Computed values

TcRu3 (Pmma)
functional: r2SCAN
cell volume per atom: 13.7 Å³/atom

FeBiO4 (I41md)
functional: r2SCAN
cell volume per atom: 12.3 Å³/atom

TiTaCo3Ir (R3m)
functional: PBEsol
cell volume per atom: 12.9 Å³/atom

LuThPt2 (Amm2)
functional: r2SCAN
cell volume per atom: 22.7 Å³/atom

In2Sb2SeSTe4 (Cm)
functional: PET-MAD-S 1.6+D3(BJ) (machine-learned potential)
cell volume per atom: 29.5 Å³/atom

Cu3Sn (P63/mmc)
functional: SG4
cell volume per atom: 13.9 Å³/atom
expt.: Cu3Sn (Cmcm): volume 14.29 Å³/atom (293 K, diffraction)

ScCdNi4 (F-43m)
functional: HSE03
cell volume per atom: 13.3 Å³/atom

In3Sn2As3 (R3m)
functional: r²SCAN+rVV10
cell volume per atom: 29.9 Å³/atom

(NH4)2TiF6 (P-3m1)
functional: HSE06+D3
cell volume per atom: 8.3 Å³/atom
expt.: volume 8.39 Å³/atom (diffraction)

CaMg2La (Fm-3m)
functional: LDA
cell volume per atom: 28.8 Å³/atom

TiV2RuN2 (Imm2)
functional: HSE06
cell volume per atom: 10.6 Å³/atom

CaMgGeSiN4 (P1), m/n superlattice, m = 2, n = 2
functional: PBEsol
cell volume per atom: 11.8 Å³/atom

CrRh2Pb (I4/mmm), +2% (001) biaxial strain
functional: PBEsol
cell volume per atom: 15.7 Å³/atom

NiCuGe (P4/nmm)
functional: r2SCAN
cell volume per atom: 12.9 Å³/atom

SiC (Imm2), at p = 5 GPa
functional: PBEsol
cell volume per atom: 10.6 Å³/atom
expt.: SiC (24-layer polytype, R3m) at ambient pressure: volume 10.37 Å³/atom (diffraction)

Y4HfZr3Sb4 (C2/m)
functional: r2SCAN
cell volume per atom: 25.3 Å³/atom